Calculated properties

Fe1 O8 P2 Tl1 [I$\bar{4}$m2, no. 119] by r2SCAN+U => cell volume per atom 10.9 Å^3/atom
silver gallium selenide [P$\bar{4}$m2, no. 115] by r2SCAN meta-GGA => cell volume per atom 24.8 Å^3/atom [expt.: AgGaSe2 (I-42d): volume = 24.26 Å³/atom (diffraction)]
Rh8Cu [I4/mmm] by r2SCAN+SOC => near-Fermi-level density of states (DOS, window half-width ≈ 0.2 eV) 1.608 states/eV per atom
Ta3O6N [Cm], electrons by HSE06 + spin-orbit coupling => maximum power factor per unit relaxation time (PF/τ) at 300 K 5.1 ×10¹⁰ W/(m K² s), maximum power factor per unit relaxation time (PF/τ) at 600 K 10 ×10¹⁰ W/(m K² s), maximum power factor per unit relaxation time (PF/τ) at 900 K 14 ×10¹⁰ W/(m K² s)
Se8 Ti5 [C2/m, no. 12] by r2SCAN meta-GGA => per-atom electron population of the occupied Ti(3d) states 2.8, occupied Ti 3d band center relative to the Fermi level -2.80 eV, per-atom electron population of the occupied Se(4p) states 4.6, occupied Se 4p band center relative to the Fermi level -3.63 eV
Sb2S3 [C2/m] by r2SCAN+rVV10 => B/G 1.98, longitudinal elastic wave velocity (v$_l$) 2.83 km s⁻¹, sound velocity v$_T$ (shear mode) 1.56 km s⁻¹, average elastic wave velocity v$_m$ 1.74 km s⁻¹, Debye characteristic temperature 175 K, glass limit of κ$_{lat}$ 0.38 W m-1 K-1 [expt.: Sb2S3 (phase not stated): Debye temperature = 310 K (80 K)]
Al1 Be1 Cu1 N4 W1 [I$\bar{4}$, no. 82] by r2SCAN meta-GGA => volumetric mass density 6.79 g cm⁻³, decomposition energy ΔE$_d$ (compound minus competing phases) 100 meV/atom, cohesion energy 5.57 eV per atom
Sr3Mg3Te2O12 [Ia-3d] by a hybrid's calculation of manganese's light (HSE06 ΔSCF on r2SCAN+U's structure, scaled to measurement) => E$_{em}$(Mn²⁺) 2.32 eV
ScW2Tc3 [P4/mmm] by r2SCAN meta-GGA => partial DOS of Sc 3d states at E$_F$ per eV and Sc atom 0.17, partial DOS of W 5d states at E$_F$ per eV and W atom 0.28, partial DOS of Tc 4d states at E$_F$ per eV and Tc atom 0.24
Ag1 Ga1 O5 S1 [C2/c, no. 15] by MACE-MPA-0 (machine-learned potential) => lowest q = 0 optical phonon frequency ν$_{opt}$ (minus sign if imaginary) -33.89 cm-1
C1 Hf1 Zr1 [P3m1, no. 156] by r2SCAN meta-GGA => shear modulus 58.7 GPa, E 154 GPa, Poisson's ratio (μ) 0.31, volumetric mass density 9.20 g cm⁻³, bulk modulus 135 GPa, universal anisotropy index A^U 7.4
zirconium tungstate [P2$_1$/m, no. 11] by HSE06 hybrid DFT => calculated E$_g$ 0.00 eV [expt.: ZrW2O8 (P213): band gap = 4.0 eV]
PuSi [F-43m] by HSE06 hybrid DFT (remark: not the ground state) => cell volume per atom 33.5 Å^3/atom [expt.: PuSi (Pnma): volume = 21.85 Å³/atom (diffraction)]
B1 Hf1 Zr1 [P2/c, no. 13], SL with (m, n) = (2, 2) by DFT (PBEsol) => cell volume per atom 16.1 Å^3/atom
C$_{16}$H$_8$O$_3$ [P$\bar{1}$, no. 2] by r2SCAN+rVV10 => energy above the convex hull 292 meV/atom, cohesion energy 5.66 eV per atom, volumetric mass density 1.49 g cm⁻³
Al1 Br6 Ir1 [C2, no. 5], absolute temperature 300 K by r2SCAN+rVV10 => lattice thermal conductivity κ$_L$ of an individual 100 nm crystallite along the a axis 4.1 W m-1 K-1, b-axis κ$_{ph}$ within one 100 nm crystallite 3.9 W m-1 K-1, lattice thermal conductivity along the c axis within a single 100 nm grain 0.97 W m-1 K-1